Calculated properties

We ran r2SCAN+rVV10 and r2SCAN on the zirconium titanium sulfide ZrTiS6 (space group Pm) (remark: signs depend on the cell's orientation) and found that its piezoelectric charge coefficient d11 is 0.2 pC/N, its piezoelectric charge coefficient d12 is 0.0 pC/N, its piezoelectric charge coefficient d13 is 0.0 pC/N, its piezoelectric charge coefficient d15 is -1.0 pC/N, its piezoelectric charge coefficient d24 is 2.3 pC/N and its piezoelectric charge coefficient d26 is 0.3 pC/N.
When MoNi2 intermetallic (space group Fd-3m) is calculated with DFT (r2SCAN), the lowest zone-center optical phonon frequency (negative if imaginary) is 120.8 1/cm.
We ran DFT-PBEsol on Sr2PtNi3 intermetallic (space group R-3m) and found that its average DOS within approximately ±0.2 eV of the Fermi level is 0.847 states/eV per atom, its G_VRH is 41.64 GPa, its VRH Young's modulus is 109.8 GPa, its elastic tensor component C11 is 153.6 GPa, its elastic tensor component C12 is 70.80 GPa and its elastic tensor component C13 is 73.06 GPa.
We ran HSEsol on FePt2Ni intermetallic (space group P4/mmm) (-1.5% uniaxial strain along [001]) and found that its lowest zone-center optical phonon frequency (negative if imaginary) is 112.7 1/cm.
When RhPt3 intermetallic (space group Cmmm) is calculated with DFT (r2SCAN), the unscreened intraband plasma energy is 7.68 eV, the localised surface plasmon Q factor (−ε1/ε2) for 633 nm light is 1.0, the solar absorptance of an opaque sample is 19 %, the daylight transmission at 10 nm thickness is 15 %, the spectral width of the hyperbolic regime is 0.00 eV and the ⟨ε2^inter⟩ (800–2500 nm) is 62.
We ran DFT (r2SCAN) on the scandium phosphide Sc5P3 (space group P63/mcm) and found that its interstitial electron count per f.u. is 0.33.
When HoCuAl (space group P-62m) is calculated with DFT (r2SCAN) (remark: 4f moments left out), the net magnetic moment μ is 0.00 μB/atom. Experimentally, it has a saturation moment per atom of 2.86 μB (Fe2P type, printed per rare-earth atom).
When ludwigite-type Ni2GaO2(BO3) is calculated with r2SCAN+U, the constant-volume specific heat capacity at 298 K is 0.554 kJ/(kg K).
We ran DFT (r2SCAN) on the niobium germanide Nb5Ge3 (space group I4/mcm) and found that its phonon cut-off frequency ν_max is 320 1/cm, its phonon band centre is 185 1/cm, its first-moment Debye temperature is 355 K, its largest phonon DOS gap is 0 1/cm, its ZPE is 34.4 meV atom⁻¹ and its constant-volume specific heat capacity at 298 K is 0.272 kJ/(kg K).
When L12 Mn3Pt (space group Pm-3m) is calculated with DFT-PBEsol, the volume per atom is 11.6 Å3/atom. Experiment gives it a volume of 14.08 Å³/atom (diffraction).
When Tl2SnO3 (space group Pnma) is calculated with DFT (r2SCAN), the ρ_calc is 9.10 g/cc, the decomposition energy ΔEd (compound minus competing phases) is -27 meV atom⁻¹ and the E_coh per atom is 3.95 eV atom⁻¹.
We ran DFT (r2SCAN) on Cd4TeSeS2 (space group I-42m) (remark: signs depend on the cell's orientation) and found that its d14 (SHG) is 26.2 pm/V.
When Cs2PdRh2S4 (space group Fmmm) is calculated with r2SCAN+rVV10, the formation energy is -0.84 eV atom⁻¹.
We ran DFT (LDA) on the indium gallium telluride In2GaTe3 (space group P-3m1) and found that its average DOS within approximately ±0.2 eV of the Fermi level is 0.398 states/eV per atom.
We ran r2SCAN+rVV10 on CaH4I2O10·4H2O (space group C2/c) and found that its per-atom electron population of the occupied H(1s) states is 0.3, its centre of gravity of the occupied H 1s states with respect to the top of the valence band is -6.06 eV, its per-atom electron population of the occupied I(5p) states is 1.6, its centre of gravity of the occupied I 5p states with respect to the top of the valence band is -6.04 eV, its per-atom electron population of the occupied O(2p) states is 5.0 and its centre of gravity of the occupied O 2p states with respect to the top of the valence band is -2.43 eV.
When the bismuth palladium oxide Bi2PdO4 (space group P4/ncc) is calculated with DFT (r2SCAN), the electron effective mass is 0.69 m_e.